CoFeS4 (space group P2/m, monoclinic)
functional: r2SCAN
bulk modulus K: 134 GPa

magnesium selenite (space group Pnma, orthorhombic)
functional: HSE06
high-frequency dielectric constant: 3.41
refr. index: 1.85
birefringence: 0.143
normal-incidence reflectivity from ε∞: 0.088
electronic dipole polarizability: 6.05 Å³ per formula unit

Sc6PtGa5 (space group Cmmm)
functional: r2SCAN
energy width ΔE of the hyperbolic window: 0.00 eV
mean interband ε″ (800–2500 nm): 38

NiIrTe4 (space group P2/m)
functional: r2SCAN+rVV10
interlayer distance in the bulk crystal: 5.34 Å
shortest interatomic distance between layers: 3.35 Å

double perovskite La2NiRuO6, (10-1) surface plane, 2 O termination above O
functional: r2SCAN
outward relaxation of surface O atoms relative to the slab center: -0.21 Å

GaAl3AsSb3 (space group P3m1, trigonal), +1.2% uniaxial strain along [0001]
functional: r2SCAN
lowest zone-centre optic mode frequency (negative when imaginary): 45.10 1/cm

Na3Fe2O6 (space group C2, monoclinic)
functional: r2SCAN+U
effective mass of electrons: 8.20 m_e

Mg2HfPt9 (space group P4/mmm, tetragonal)
functional: r2SCAN
modulus of rigidity (G): 95.1 GPa
modulus of elasticity in tension: 249 GPa
Poisson ratio: 0.31
mass density: 17.8 g cm⁻³
inverse volume compressibility: 219 GPa
elastic anisotropy index Aᵁ: 0.37

Li3CoFeO5 (space group C2/m, monoclinic)
functional: r2SCAN+U
theoretical minimum vertical gap between the valence and conduction bands: 0.62 eV

Nb2TiTa5 (space group Imm2, orthorhombic)
functional: HSE06
theoretical electronic band gap: 0.00 eV

YAl7N8 (space group Cm, monoclinic), aluminum-site magnesium, site 2a at 0.1 0 0.67
functional: r2SCAN with HSE06 band edges
remark: further charges may be stable
ZPL position for electron capture by a center of charge 0: 3.53 eV
lattice relaxation energy for electron capture by the 0 charge state: 0.61 eV
average vibrational quantum for electron capture by a centre of charge 0: 70 meV
Huang–Rhys factor S (lower bound, electron capture, q = 0): 8.7
classical electron capture barrier ΔEb (initial charge 0): 3.54 eV
emission peak energy for radiative electron capture in charge state 0: 2.93 eV

A15 Nb3Au
functional: SevenNet-l3i5 (machine-learned potential)
mean atomic volume: 18.2 Å^3/atom
measured: volume = 17.56 Å³/atom (diffraction)

Na2ScF5 (space group Cmcm)
functional: r2SCAN
valence-band separation Ev1 − Ev2: 0.00 eV

molybdenum disulfide (space group P63/mmc, hexagonal), molybdenum-site tantalum
functional: r2SCAN+rVV10 with HSE06 band edges
remark: further charges may be stable; The perfect crystal gains by a distortion that a defect or a carrier set off in another calculation, so it is probably unstable at 0 K, and these numbers are for the undistorted form
(0/1-) CTL above the VBM: 0.46 eV
(0/1-) CTL below the CBM: 1.29 eV

CsKAgSb (space group P21/m, monoclinic)
functional: r2SCAN+rVV10
electron DOS mass mde: 0.48 m_e
effective density of states in the conduction band at 300 K: 8.4e+18 cm⁻³
energy offset of the second conduction band from the first: 0.61 eV
mh: 3.2 m_e
density of states effective mass of holes: 5.0 m_e
300 K effective density of valence-band states NV: 2.8e+20 cm⁻³

SrEuAu2P2 (space group P-3m1, trigonal)
functional: r2SCAN
net magnetic moment μ: 1.17 μB per atom

CsAuHgTeSe (space group Aem2), 1 + 1 superlattice
functional: r2SCAN
effective mass of electrons: 0.49 m_e

Au8Zn2Ga (space group C2/m, monoclinic)
functional: r2SCAN
mean atomic volume: 17.0 Å^3/atom

K2NaVO8 (space group I-42m, tetragonal)
functional: optB88-vdW+U
theoretical electronic band gap: 1.66 eV

CuPS (space group Pbcn)
functional: r2SCAN
ΔHf: -0.30 eV atom⁻¹

Mg2ScMoO6 (space group P1, triclinic)
functional: r2SCAN+U
ΔHf: -2.88 eV atom⁻¹

Pd3Cu2Au4 (space group C2/m, monoclinic)
functional: r2SCAN
Pd 4d contribution to N(EF) in states per eV per Pd atom: 0.36
Cu 3d contribution to N(EF) in states per eV per Cu atom: 0.092
Au 5d contribution to N(EF) in states per eV per Au atom: 0.089

Ag4CdGe2S7 (space group Cc, monoclinic)
functional: r2SCAN
effective mass of electrons at an angle of 31° to the normal of the (100) plane: 0.16 m_e
effective electron mass at 31° to the c direction: 0.20 m_e
electron m* (∥ b): 0.21 m_e

RhAl3 (space group Pmmn, orthorhombic)
functional: HSE06
remark: doubtful: it includes the strain energy of another functional's geometry
ΔHf: -0.71 eV atom⁻¹